| crystal | space group | system | theory | remark | result | measured |
|---|---|---|---|---|---|---|
| ZnMgO2 | P4/mmm, #123 | - | PBE | - | polycrystalline shear modulus in the Voigt-Reuss-Hill approximation 87.73 GPa; Hill-averaged Young's modulus 222.3 GPa; maximum phonon frequency at Γ (simulation cell) 481.1 cm^-1; isotropic Poisson ratio (VRH) 0.267; vL (polycrystal) 7.356 km/s; vt (polycrystal) 4.147 km/s | - |
| Ni3In2S2 | R-3m | - | r2SCAN | - | N(E) within ~0.2 eV of EF 0.411 states/eV per atom | - |
| TlOCl | R-3m | - | an optimally tuned hybrid with spin-orbit coupling | - | theoretical VBM–CBM gap 2.5 eV | - |
| CsTlF3 | R-3 | - | HSE06 | - | theoretical Eg (direct) 3.99 eV | - |
| rock-salt calcium selenide | - | at 2 GPa | PBEsol | - | unit-cell edge length a 5.798 angstrom; calculated density 4.056 g/cm^3; mean nearest-neighbor separation 2.899 angstrom; distance from selenium to the closest atom in its first coordination shell 2.899 angstrom; maximum first-shell Se–neighbour separation r_max 2.899 angstrom; ΔV/V -3.488 % | CaSe (Fm-3m): a = 5.91 Å (host lattice for dilute Eu2+ doping); CaSe (Fm-3m) at ambient pressure: density = 3.82 g/cm³ |
| AuAgRb2Br6 | I4/mmm, #139 | - | r²SCAN+rVV10 | - | calculated density 4.97 g/cm^3; ΔE vs. competing phases -8 meV atom⁻¹; E_coh per atom 2.76 eV/atom | - |
| lead hafnate (PbHfO3) | P4mm, #99 | - | HSE06 | - | ΔHf -2.6 eV/atom | - |
| ZnBaS2 | Pnma, #62 | - | HSE06 | - | theoretical Eg (direct) 2.87 eV | - |
| Al3Ag | P-6m2, #187 | - | optB88-vdW | - | N(E) within ~0.2 eV of EF 0.329 states/eV per atom; Fermi-surface average of vF 10.59 10⁵ m/s | - |
| germanium diiodide (GeI2) | R-3m, #166 | - | r²SCAN+D4 | without LO-TO splitting | highest phonon wavenumber at q = 0 (without LO–TO splitting) 175 cm^-1 | - |
| ZnCl2 | P42/nmc | - | rev-vdW-DF2 | - | ΔHf -1.3 eV/atom | ZnCl2 (Pna21): formation enthalpy = -415.1 kJ/mol (at 298 K) |
| Al2RuTi | F-43m, #216 | - | r²SCAN+SOC | - | effective mass of electrons 0.44 m₀ | - |
| Cd2SSe | P-4m2, #115 | uniaxially strained by +1% along [001] | AM05 | - | effective mass of electrons 0.08 m₀ | - |
| Y2NCl3 | C2/c, #15 | - | HSE06 | - | theoretical Eg (direct) 4.97 eV | - |
| Cr2NdB6 | Immm, #71 | - | PBE | - | bulk modulus B0 232 GPa | - |
| lithium beryllium phosphate (LiBePO4) | Pnn2, #34 | - | r²SCAN+rVV10 | - | total magnetic moment per atom 0.0 μ_B/atom | - |
| Ti2ZnMgO6 | P-1, #2 | - | r2SCAN | - | calculated density 4.55 g/cm^3; ΔE vs. competing phases 3 meV atom⁻¹; E_coh per atom 5.91 eV/atom | - |
| NiCuAl | P3m1 | - | r2SCAN | - | ΔHf -0.1 eV/atom | - |
| Zr3Yb2O8 | C2/m, #12 | - | r2SCAN | - | ΔHf -3.6 eV/atom | - |
| Ba2As | R-3m, #166 | - | r²SCAN+rVV10 | - | spectral width of the transparent region above the lowest plasmon frequency 0.15 eV; spectral bandwidth of optical hyperbolicity 0.39 eV; C*ab 4; L* 58; color coordinate a* -4; b* 1 | - |
| L10 ZnPd | - | - | PBEsol | - | average volume per atom 14 Å³/atom | volume = 14.06 Å³/atom (diffraction) |
| Al2DyLa5 | P2_1/m, #11 | - | r²SCAN with the coupling to phonons | - | electronic heat capacity coefficient γel (r2SCAN functional) 32.22 mJ/(mol K²) | - |
| CaAc2S4 | Pbam | - | r2SCAN | - | total magnetic moment per atom 0.0 μ_B/atom | - |
| Ti | P6/mmm | at 3 GPa | PBEsol | - | bulk modulus B0 130 GPa | Ti (P6/mmm): bulk modulus = 107 GPa (equation of state from high pressure-temperature diffraction) |